Computed values

According to PBEsol, Cd2Hg2SeTe3 (space group Pmm2) has a Voigt–Reuss–Hill shear modulus of 13.82 GPa, an E_VRH of 37.49 GPa, a VRH Poisson's ratio of 0.356, a polycrystalline P-wave velocity of 3.001 km/s, a transverse elastic wave velocity in the polycrystal of 1.417 km/s and a Θ_D (elastic) of 148.3 K.

At the r2SCAN level, Zn8Ga (space group I4/mmm) shows an energy width ΔE of the hyperbolic window of 0.00 eV and a mean interband ε″ (800–2500 nm) of 34.

According to dielectric-dependent PBE0, the GaO1.29N0.14–ML MoTe2 interface (remark: a learned potential made the glass; this method failed its lab check) has a computed E_g of the dielectric of 4.289 eV.

According to PBEsol, CsGaSe4Zn2 (space group I222, orthorhombic) has a frequency of the lowest Γ-point optical mode (negative values denote imaginary frequencies) of -46.54 cm⁻¹, a one-third of the trace of the high-frequency dielectric tensor of 5.683 and a polarization-averaged long-wavelength refractive index of 2.384.

According to r2SCAN, B3Ga2Li2O9Rb (space group P2/c, monoclinic) has a Fröhlich polaron constant α of conduction electrons of 3.04, a polaronic binding energy of a conduction electron of 160 meV, an electron polaron mass of 0.99 m0 and a ⟨ħω_LO⟩ of 50 meV.

At the r2SCAN+U+rVV10 shifted to the HSE06 gap level, Bi3Mn4NO15 (space group P312, trigonal) shows a zero-frequency electronic refractive index of 2.40, an electronic contribution to the dielectric constant of 5.78, an index of refraction at 589 nm of 2.57, a zero-frequency electronic birefringence Δn(0) of 0.138, a refractive-index anisotropy at 589 nm of 0.152 and an energy at which direct absorption first reaches 1 per micrometre of 2.63 eV.

According to r2SCAN, CoGeLa (space group P4/nmm, tetragonal) (spin-polarized, FM) (remark: doubtful: it relaxed to a cell whose proportions differ from the given one's by over 8%) has a volume per atom of 21 Å³/atom. In the lab, CoGeLa (P4/nmm) shows a volume of 20.60 Å³/atom (diffraction).

According to r2SCAN, Cr3Mg2S8Y (space group R-3m, rhombohedral) has a Neel temperature of 60 K, a molecular-field ordering temperature of 127 K, a Curie–Weiss θ of 110 K, a bandwidth of the spin-wave dispersion of 38 meV and a maximum magnon propagation speed of 1.5 km/s.

According to r2SCAN, LiO12Ra4Sb3 (space group Im-3m, cubic) has a lithium electric field gradient (V_zz) of 0.00 ×10²¹ V/m², a radium electric field gradient (V_zz) of -1.21 ×10²¹ V/m², an EFG asymmetry parameter η at the Ra site of 0.00, an antimony electric field gradient (V_zz) of -31.1 ×10²¹ V/m², an EFG asymmetry parameter η at the Sb site of 0.00 and an unsigned quadrupole coupling constant (QCC) of Sb of 408 MHz.

At the r2SCAN+D3(BJ)-ATM level, a MgSe4TeZn4(010) slab (space group Imm2, orthorhombic) (film thickness 4.1 Å) (remark: doubtful: it includes the strain energy of another functional's geometry) shows a surface formation energy of 0.4 J/m^2.

At the HSEsol level, Pt3Ru5 (space group Amm2, orthorhombic) shows a computed bandgap of 0.0 eV.

According to r2SCAN, AsBaGaO (space group P63mc, hexagonal) has a powder SHG coefficient of 1.72 pm/V, a maximum SHG coefficient d for parallel pump and harmonic polarizations of 2.05 pm/V and a Miller δ of 0.006 pm/V.

According to r2SCAN+D3(BJ), Ba2H2S (space group P-3m1, trigonal) (external pressure of 6 GPa) has a frequency of the lowest Γ-point optical mode (negative values denote imaginary frequencies) of 82.71 cm⁻¹, a one-third of the trace of the high-frequency dielectric tensor of 4.217, a polarization-averaged long-wavelength refractive index of 2.054 and an optical birefringence (extraordinary minus ordinary) of 0.009.

At the HSE06 level, GeSr3Te4 (space group Pmn21, orthorhombic) shows a computed E_g^dir of 2.33 eV, a computed band-gap energy (incl. SOC) of 1.99 eV and a computed smallest same-k valence-to-conduction gap with SOC of 2.29 eV.

According to r2SCAN, Bi2Ga2In7 (space group C2/m, monoclinic) has a density of states at the Fermi level with spin-orbit coupling of 0.43 per eV per atom.

According to r2SCAN, TaW3 (space group P2/m, monoclinic) (remark: without LO-TO splitting) has a highest Γ-point phonon frequency of 210 cm⁻¹.

According to r2SCAN+rVV10 with HSE06 band edges, Cr on Pt's site in PtS2 (space group R-3m) (in the growth that favours it most) (remark: further charges may be stable) has a formation energy in the +2 charge state with the Fermi level at the valence band maximum of 1.61 eV, a formation energy in the 0 charge state with the Fermi level at the valence band maximum of 1.34 eV and a formation energy in the -1 charge state with the Fermi level at the valence band maximum of 1.60 eV.

At the revTPSS level, RhRuScZr (space group F-43m, cubic) shows a volume per atom of 17 Å³/atom.

At the r2SCAN level, BaGe2Rh3 (space group P6/mmm, hexagonal) shows a pressure coefficient dω/dp of the highest optical phonon of 4.7 cm-1/GPa, a Grüneisen parameter of the highest-frequency mode of 2.54, a minimum phonon Gruneisen parameter with a low-frequency cutoff of 50 cm-1 of 0.0 and a volumetric elastic modulus of 133 GPa.

At the HSE06 level, AuGeP (space group R3m, rhombohedral) shows a computed bandgap of 1.3 eV.

According to r2SCAN, As2NbTa (space group Imm2, orthorhombic) (+2.4% equibiaxial strain in (001), other strain components zero) (remark: without LO-TO splitting) has a highest Γ-point phonon frequency of 246 cm⁻¹.

At the r2SCAN level, stannite Cu2GeHgS4 (space group I-42m, tetragonal) shows a volume per atom of 20 Å³/atom. Measurements on it find a volume of 19.84 Å³/atom (diffraction).

At the r2SCAN+rVV10 level, I41/amd ZrSiO4(100) on Fd-3m Si(111) shows a minimum distance across the interface d_min of 1.78 Å.

According to r2SCAN, ClF7H16N8Zn8 (space group P1, triclinic) has a volume per atom of 12 Å³/atom.

At the HSE06 level, the (10-14) surface of AgCoF3 (space group R-3c) (ending in F over AgCoF, from the bulk band edges) shows a surface ionization energy of 7.1 eV.

At the r2SCAN+rVV10 level, C6H4CdN6O8Pb2 (space group C2/c, monoclinic) shows a Bader volume averaged over Pb sites of 23.0 Å³, a Bader volume averaged over Cd sites of 15.2 Å³, a Bader volume averaged over C sites of 3.9 Å³, a Bader volume averaged over O sites of 14.7 Å³, a Bader volume averaged over N sites of 12.8 Å³ and a Bader volume averaged over H sites of 2.0 Å³.

At the r2SCAN level, Ag3In2Sr (space group P63/mmc, hexagonal) shows an average QTAIM charge of Sr of 1.41 e, an average QTAIM charge of Ag of -0.46 e and an average QTAIM charge of In of -0.02 e.

According to r2SCAN+U, Cr2NiO7 (space group P21/c, monoclinic) has a bulk elastic modulus of 21 GPa.

According to r2SCAN, CoGaIrMg (space group F-43m, cubic) has a 400–700 nm absorption cross section per volume of a sphere in water in the small-particle limit of 20 μm²/μm³ and a 700–1350 nm absorption cross section per volume of a sphere in water in the small-particle limit of 4.2 μm²/μm³.

At the HSE06 level, an Al5CoRu4(110) slab (space group P4/mmm, tetragonal) (film thickness 4.2 Å) shows a computed bandgap of 0.0 eV.

At the PBEsol+DMFT level, the neutral Al_Pt defect in Al5NiPt2Ru2 (space group P4/mmm, tetragonal) (40 atoms per supercell) shows a largest paramagnetic-state d-shell local moment at long times of 0.090 μB and a maximum instantaneous local moment of a d shell of 1.375 μB.

At the r2SCAN level, Al5FeRh4 (space group P4/mmm, tetragonal) shows a formation enthalpy of -1.0 eV per atom.